DFT results

- Cs$_2$TiSe$_4$ (space group #12): r2SCAN+rVV10 conduction-band effective mass 5.60 m0
- Co2Rh3Pt4 (space group C2/m): r2SCAN meta-GGA principal EFG component V$_{zz}$ at the Co site 4.69 ×10²¹ V/m², magnitude of the Co quadrupole coupling constant 47.6 MHz, highest Co NQR frequency 10.1 MHz
- Pb4SeTe3 (space group P-1), Al substituting for Pb (next to 1 Se and 5 Te), 1 in 16: r2SCAN+rVV10 calculated maximum gap around the Fermi energy 0.706 eV, calculated gap between the highest occupied and lowest unoccupied levels 0.000 eV
- C18H12N2O2 (space group P-1): rVV10 cell volume per atom 9.4 A^3/atom [expt.: volume = 9.83 Å³/atom (diffraction)]
- Ag$_2$ZnSiTe$_4$ (space group #82): r2SCAN and r2SCAN+rVV10 highest polar LO phonon frequency 347 cm⁻¹
- CdAlAsSe (space group #160): r2SCAN+rVV10 (remark: without LO-TO splitting) top zone-centre optical mode 347 cm⁻¹
- Rb$_2$SrAs$_2$O$_7$ (space group #15): r2SCAN meta-GGA calculated smallest direct gap 4.43 eV
- BaCaHf2O6 (space group P4/mmm): r2SCAN meta-GGA crystal density 7.504 g cm⁻³, average nearest-neighbor distance ⟨d$_{NN}$⟩ 2.226 Å, a 5.824 Å, cell length c 4.112 Å, average of the 6 shortest interatomic distances from the Hf site 2.058 Å
- MgTe (space group P63/m), at 300 K: r2SCAN+rVV10 a-axis lattice thermal conductivity of a single 100 nm grain 0.76 W/m·K, intragranular κ$_{lat}$ along the b axis (grain size 100 nm) 0.76 W/m·K, intragrain lattice thermal conductivity along c for a grain size of 100 nm 2.4 W/m·K
- TaPd6Sn (space group P4/mmm): r2SCAN meta-GGA free-carrier plasma frequency 3.05 eV, square root of the mean-square Fermi velocity 3.59 ×10⁵ m/s, ρλ 21.1 ×10⁻¹⁶ Ω m², lowest free-carrier plasma energy 3.04 eV, maximum plasma energy ħω_p 3.08 eV, electrical resistivity times electron mean free path (ρ·λ) for transport along the best axis 20.4 ×10⁻¹⁶ Ω m²
- beta-CuAlCl$_4$: r2SCAN and r2SCAN+rVV10 refractive index for light polarized along the a axis 1.746, index of refraction for b-polarized light 1.711, refractive index for light polarized along the c axis 1.747
- Ti$_4$SiN$_3$ (space group #194): r2SCAN meta-GGA titanium 3d density of states at the Fermi energy per eV per titanium atom 0.71, silicon 3p density of states at the Fermi energy per eV per silicon atom 0.24, nitrogen 2p density of states at the Fermi energy per eV per nitrogen atom 0.11
- InBiSe$_2$ (space group #160), uniaxially strained by +1.5% along [1$\bar{1}$00], zero transverse strain: TASK conduction-band effective mass 0.30 m0
- ZnMn$_2$GeO$_6$ (space group #146), at T = 300 K: r2SCAN+U 100 × F$_{cubic}$/F$_{harmonic}$ at classical thermal displacements 14, percent 4-phonon contribution to τ⁻¹ of heat-carrying phonons 9, 100 × κ$_C$/(κ$_P$ + κ$_C$) 5
- Ba$_2$Pd$_6$AlGe (space group #12): r2SCAN meta-GGA barium 5d density of states at the Fermi energy per eV per barium atom 0.22, palladium 4d density of states at the Fermi energy per eV per palladium atom 0.19, aluminum 3p density of states at the Fermi energy per eV per aluminum atom 0.45, germanium 4s density of states at the Fermi energy per eV per germanium atom 0.030, germanium 4p density of states at the Fermi energy per eV per germanium atom 0.77
- C$_{13}$H$_{18}$BrClO$_3$ (space group #4): r2SCAN+rVV10 effective mass of holes in the b direction 12 m0, effective mass of holes at an angle of 24° to [101] 23 m0, [10$\bar{1}$] hole mass 39 m0